Computed values

Formula	Space group	System	Theory	Result
clinopyroxene ZnCaGe2O6	C2/c, monoclinic	-	a hybrid's calculation of manganese's light (HSE06 ΔSCF on r2SCAN+U's structure, scaled to measurement)	luminescence energy of divalent manganese 1.85 eV
CsRbPtH2	R3m	-	r2SCAN+rVV10	⟨q_Bader⟩(Cs) 0.74 e; ⟨q_Bader⟩(Rb) 0.79 e; ⟨q_Bader⟩(Pt) -0.73 e; ⟨q_Bader⟩(H) -0.40 e
rhombohedral ZnRh4Zr3	R-3m, rhombohedral	-	r2SCAN meta-GGA	unscreened Drude plasma frequency ħω_p 4.31 eV; lowest of the three principal unscreened plasma energies 4.21 eV; lowest plasmon excitation energy 12.99 eV; αs (opaque sample) 48 %; visible light transmittance of a 10 nm film 33 %; width of the energy range where the principal components of Re ε differ in sign 0.00 eV
monoclinic BiTeSe(001)	C2/m, monoclinic	top layer BiTe, then Se	r2SCAN+rVV10	isotropic surface stress f (tensile positive) 0.8 N/m
Ag4HfTe4	I-42m	-	r2SCAN+rVV10	energy above the hull (EAH) 60 meV atom⁻¹; cohesive energy 3.59 eV atom⁻¹; ρ_calc 6.97 g/cm^3; ΔHf (incl. SOC) -0.314 eV atom⁻¹
trigonal ordered In0.25Ga0.75P0.25Sb0.75	P3m1, trigonal	ε_[0001] = +2%, uniaxial	PET-OMat-S (machine-learned potential)	frequency of the lowest Γ-point optical mode (negative values denote imaginary frequencies) 30.48 1/cm
hexagonal CsAs4O6I	P6/mmm, hexagonal	-	r2SCAN+rVV10	rms atomic displacement of cesium per Cartesian direction at 298 K 0.131 Å; rms atomic displacement of arsenic per Cartesian direction at 298 K 0.097 Å; rms atomic displacement of oxygen per Cartesian direction at 298 K 0.112 Å; rms atomic displacement of iodine per Cartesian direction at 298 K 0.132 Å
RuPtO4	Cmmm	at 4 GPa	optPBE-vdW	frequency of the lowest Γ-point optical mode (negative values denote imaginary frequencies) -59.66 1/cm
rhombohedral MnCs4Sb2Br12	R-3m, rhombohedral	-	r2SCAN+U+rVV10	energy above the hull (EAH) 5 meV atom⁻¹; ρ_calc 4.43 g/cm^3; ΔHf (incl. SOC) -1.415 eV atom⁻¹
orthorhombic Fe2OF3	Pmn21, orthorhombic	-	r2SCAN+U	effective mass of electrons along the crystallographic c axis 12 m₀; electron effective mass along a 13 m₀
KNaCe2Se4	P2/m	-	r2SCAN+rVV10	abs(CQ) for Na 0.431 MHz; Na NQR frequency ν_NQR (highest line) 0.223 MHz
monoclinic TiCuAgS3	P21/m, monoclinic	-	r2SCAN meta-GGA	conduction-band effective mass 1.70 m₀